Values from experiment

Sc6Te2Ru (P-62m, Z = 1, polycrystal, 1.5 K, neutron diffraction) | measured | cell volume 196.3 Å³, or 21.82 Å³ per atom
CuH2Pb2I3O2 (Fddd, 320 atoms per cell, 298 K, diffraction) | measured | cell volume 7274 Å³, or 22.73 Å³ per atom
AuCl2 (P-1, Z = 4, diffraction) | measured | cell volume 304.5 Å³, or 25.38 Å³ per atom
CeSi2Ni2 (I4/mmm, Z = 2, diffraction) | measured | cell volume 154.9 Å³, or 15.49 Å³ per atom
GdRu2Si2 (tetragonal ThCr2Si2-type, I4/mmm, Z = 2, 300 K, neutron powder diffraction) | measured | cell volume 166.8 Å³, or 16.68 Å³ per atom
Cr2N (hexagonal, P-31m, 9 atoms per cell) | measured | cell volume 88.99 Å³, or 9.89 Å³ per atom
C4H11O4N (Pca21, Z = 4, 298 K, diffraction) | measured | cell volume 677.6 Å³, or 8.47 Å³ per atom
LuBPd3 (Pm-3m, Z = 1, diffraction) | measured | cell volume 68.42 Å³, or 13.68 Å³ per atom
C10H8NO4 (P-1, Z = 2, 295 K, diffraction) | measured | cell volume 465.7 Å³, or 10.12 Å³ per atom
CsFeF3 (hexagonal, P63/mmc, 30 atoms per cell, 298 K, X-ray powder diffraction) | measured | cell volume 488.8 Å³, or 16.29 Å³ per atom
CoTiSb (C1b half-Heusler, F-43m, 12 atoms per cell, X-ray powder diffraction) | measured | cell volume 203.6 Å³, or 16.97 Å³ per atom
LaH2 (Fm-3m, 12 atoms per cell, diffraction) | measured | cell volume 180 Å³, or 15.00 Å³ per atom
NbAu2 (P6/mmm, 3 atoms per cell, diffraction) | measured | cell volume 50.68 Å³, or 16.89 Å³ per atom
FeH6C2N2O4 (C2/c, Z = 4, 293 K, diffraction) | measured | cell volume 635.6 Å³, or 10.59 Å³ per atom
Gd4TiSe4O4 (C2/m, Z = 2, diffraction) | measured | cell volume 508.7 Å³, or 19.56 Å³ per atom
Cu3Au (L1_2, Pm-3m, Z = 1, 298 K) | measured | cell volume 52.64 Å³, or 13.16 Å³ per atom
ScB12 (UB12 type, Fm-3m, 52 atoms per cell, single crystal, single-crystal X-ray diffraction) | measured | cell volume 405.6 Å³, or 7.80 Å³ per atom
PrMg2 (Fd-3m, Z = 8, 4 K, neutron powder diffraction) | measured | cell volume 655.8 Å³, or 27.32 Å³ per atom
FeO (NaCl type (B1), Fm-3m, 8 atoms per cell, 299 K) | measured | cell volume 78.95 Å³, or 9.87 Å³ per atom
NaSbF6 (Pa-3, 32 atoms per cell, diffraction) | measured | cell volume 547.3 Å³, or 17.10 Å³ per atom
Tl4CdI6 (P4/mnc, Z = 2, 293 K, diffraction) | measured | cell volume 817.5 Å³, or 37.16 Å³ per atom
Mn3Al9Si (P63/mmc, Z = 2, single crystal, single-crystal X-ray diffraction) | measured | cell volume 377.6 Å³, or 14.52 Å³ per atom
CeMn4Al8 (CeMn4Al8 type (ordered ThMn12), I4/mmm, 26 atoms per cell) | measured | cell volume 415.8 Å³, or 15.99 Å³ per atom
CdGeAs2 (I-42d, 16 atoms per cell, 298 K, X-ray diffraction) | measured | cell volume 396.2 Å³, or 24.76 Å³ per atom
NiSbS (ullmannite, P213, Z = 4) | measured | cell volume 203.4 Å³, or 16.95 Å³ per atom
SmNiO3 (Pnma, Z = 4, diffraction) | measured | cell volume 219.3 Å³, or 10.96 Å³ per atom
LaMn3Ni2 (P6/mmm, Z = 3, diffraction) | measured | cell volume 307.7 Å³, or 17.10 Å³ per atom
Ag2HgI4 (P-42m, Z = 1, diffraction) | measured | cell volume 254.8 Å³, or 36.41 Å³ per atom
ScInCu2 (Fm-3m, 16 atoms per cell, diffraction) | measured | cell volume 257.5 Å³, or 16.09 Å³ per atom
SmH2 (Fm-3m, Z = 4) | measured | cell volume 155.2 Å³, or 12.93 Å³ per atom
GeSb4Te4 (alloy, P-3m1, 9 atoms per cell, 293 K, X-ray diffraction) | measured | cell volume 273 Å³, or 30.34 Å³ per atom
KH2AsO4 (tetragonal, I-42d, 32 atoms per cell) | measured | cell volume 415.2 Å³, or 12.98 Å³ per atom